DFT results

Formula; Symmetry; System; Method; Remark; Result; experiment
tetragonal NbFeRh14; P4/mmm; -; DFT (r2SCAN); -; "formation energy relative to the convex hull 31 meV per atom; energy of cohesion 5.60 eV atom⁻¹; electronic density of states at the Fermi level N(E_F) 1.08 per eV per atom; bare electronic specific heat coefficient γ 40.5 mJ/(mol K²); ρ 11.89 g/cm³"; -
cubic Co4CuSe8; F-43m; uniaxial strain ∥ [001]: -1.2%; PBEsol+DMFT; -; electronic specific heat coefficient C_el/T 24.69 mJ/(mol K²); -
Cs2AgSbCl6 double perovskite; Fm-3m; -; r2SCAN+rVV10; -; "vibrational contribution to the entropy at 50 K 106 J/(mol K); vibrational contribution to the entropy at 100 K 227 J/(mol K); vibrational contribution to the entropy at 200 K 381 J/(mol K); vibrational contribution to the entropy at 298 K 476 J/(mol K); vibrational contribution to the entropy at 600 K 648 J/(mol K); vibrational contribution to the entropy at 1000 K 775 J/(mol K)"; -
tetragonal Ba2CuScO4; P4/mmm; -; DFT (r2SCAN); -; "C_V at 50 K 46.4 J/(mol K); C_V at 100 K 96.8 J/(mol K); C_V at 200 K 147.2 J/(mol K); C_V at 298 K 168.8 J/(mol K); C_V at 600 K 190.4 J/(mol K); C_V at 1000 K 196.0 J/(mol K)"; -
NbPt; Pmma; -; DFT (r2SCAN); -; "C_V at 50 K 15.6 J/(mol K); C_V at 100 K 34.6 J/(mol K); C_V at 200 K 45.2 J/(mol K); C_V at 298 K 47.6 J/(mol K); C_V at 600 K 49.4 J/(mol K); C_V at 1000 K 49.6 J/(mol K)"; -
cubic TiRh2Zn; Fm-3m; -; DFT (r2SCAN); -; "formation energy relative to the convex hull 0.0 meV per atom; energy of cohesion 5.12 eV atom⁻¹; electronic density of states at the Fermi level N(E_F) 0.11 per eV per atom; bare electronic specific heat coefficient γ 1.04 mJ/(mol K²); ρ 9.59 g/cm³"; -
tetragonal CaLaNi4Ge4; P4/mmm; -; PBEsol+DMFT; -; electronic specific heat coefficient C_el/T 18.59 mJ/(mol K²); -
monoclinic SrIrO3; C2/c; -; DFT (r2SCAN); -; "formation energy relative to the convex hull 57 meV per atom; energy of cohesion 5.28 eV atom⁻¹; electronic density of states at the Fermi level N(E_F) 0.37 per eV per atom; bare electronic specific heat coefficient γ 4.35 mJ/(mol K²); ρ 8.86 g/cm³; energy of formation including the spin-orbit interaction -1.821 eV atom⁻¹"; SrIrO3 (Pnma): Sommerfeld coefficient = 3 mJ/(mol K²)
tetragonal TiVAl2; P4/mmm; -; PBEsol+DMFT; -; electronic specific heat coefficient C_el/T 9.320 mJ/(mol K²); -
orthorhombic Ca2Ga2O5; Ima2; -; DFT (r2SCAN); -; "vibrational contribution to the entropy at 50 K 8.1 J/(mol K); vibrational contribution to the entropy at 100 K 39.6 J/(mol K); vibrational contribution to the entropy at 200 K 114.3 J/(mol K); vibrational contribution to the entropy at 298 K 178.2 J/(mol K); vibrational contribution to the entropy at 600 K 315.0 J/(mol K); vibrational contribution to the entropy at 1000 K 425.7 J/(mol K)"; -
orthorhombic Sc2CoAs; Amm2; +2.4% biaxial (010) strain at constant perpendicular cell length; PBEsol+DMFT; -; electronic specific heat coefficient C_el/T 7.804 mJ/(mol K²); -
monoclinic Ni6Zn5Al; P2/m; -; DFT (r2SCAN); -; "formation energy relative to the convex hull 0.0 meV per atom; energy of cohesion 3.56 eV atom⁻¹; electronic density of states at the Fermi level N(E_F) 0.29 per eV per atom; bare electronic specific heat coefficient γ 8.2 mJ/(mol K²); ρ 8.43 g/cm³"; -
tetragonal Y3PdGa2; P4/mmm; -; PBEsol+DMFT; -; electronic specific heat coefficient C_el/T 6.360 mJ/(mol K²); -
hexagonal Rb3OI; P63/mmc; -; r2SCAN+rVV10; -; "C_V at 50 K 77.0 J/(mol K); C_V at 100 K 101.5 J/(mol K); C_V at 200 K 116.5 J/(mol K); C_V at 298 K 121.0 J/(mol K); C_V at 600 K 123.5 J/(mol K); C_V at 1000 K 124.5 J/(mol K)"; -
triclinic CoNi7Si8; P-1; -; r2SCAN, harmonic, at constant volume; -; harmonic heat capacity at 298 K by r2SCAN 344 J/(mol K); -
HfPd; Cmcm; -; DFT (r2SCAN); -; "formation energy relative to the convex hull 0.0 meV per atom; energy of cohesion 5.92 eV atom⁻¹; electronic density of states at the Fermi level N(E_F) 0.57 per eV per atom; bare electronic specific heat coefficient γ 2.66 mJ/(mol K²); ρ 12.8 g/cm³; energy of formation including the spin-orbit interaction -0.687 eV atom⁻¹"; formation enthalpy = -134.8 kJ/mol (high-temperature mixing calorimetry at 1400 K)
tetragonal Sc3Co2Zn; P4/mmm; -; PBEsol+DMFT; not the ground state; electronic specific heat coefficient C_el/T 13.008 mJ/(mol K²); -
cubic LiRh2Ga; Fm-3m; fixed LiRh2Al cell; PBEsol+DMFT; -; electronic specific heat coefficient C_el/T 4.732 mJ/(mol K²); -
tetragonal In5GaBi; P4/mmm; -; DFT (r2SCAN); -; "energy of cohesion 2.38 eV atom⁻¹; electronic density of states at the Fermi level N(E_F) 0.49 per eV per atom; bare electronic specific heat coefficient γ 8.12 mJ/(mol K²); ρ 7.50 g/cm³; energy of formation including the spin-orbit interaction 0.060 eV atom⁻¹"; -
Ni2Zn11 with Pt substituted for 2 of the 4 Ni atoms and Bi for 4 of the 22 Zn atoms; -; -; DFT (r2SCAN); it fails the test of stability; "volume change relative to the constituent elements -0.12 %; formation enthalpy -0.0556 eV/atom; E_hull (compound itself excluded from the hull) 0.1411 eV/atom"; -
tetragonal CdZnSi2As4; I-4; -; DFT (r2SCAN); -; "vibrational contribution to the entropy at 50 K 30.4 J/(mol K); vibrational contribution to the entropy at 100 K 86.4 J/(mol K); vibrational contribution to the entropy at 200 K 181.6 J/(mol K); vibrational contribution to the entropy at 298 K 250.4 J/(mol K); vibrational contribution to the entropy at 600 K 382.4 J/(mol K); vibrational contribution to the entropy at 1000 K 483.2 J/(mol K)"; -
Hf3TiC4; P4/mmm; -; PBEsol+DMFT; -; electronic specific heat coefficient C_el/T 2.800 mJ/(mol K²); -
orthorhombic BaReH9; Cmcm; -; DFT (r2SCAN); -; "C_V at 50 K 35 J/(mol K); C_V at 100 K 56 J/(mol K); C_V at 200 K 84 J/(mol K); C_V at 298 K 111 J/(mol K); C_V at 600 K 177 J/(mol K); C_V at 1000 K 223 J/(mol K)"; -
monoclinic CaCoN3; C2/m; -; DFT (r2SCAN); -; "vibrational contribution to the entropy at 50 K 8.5 J/(mol K); vibrational contribution to the entropy at 100 K 29.5 J/(mol K); vibrational contribution to the entropy at 200 K 71.0 J/(mol K); vibrational contribution to the entropy at 298 K 104.5 J/(mol K); vibrational contribution to the entropy at 600 K 176.5 J/(mol K); vibrational contribution to the entropy at 1000 K 235.0 J/(mol K)"; -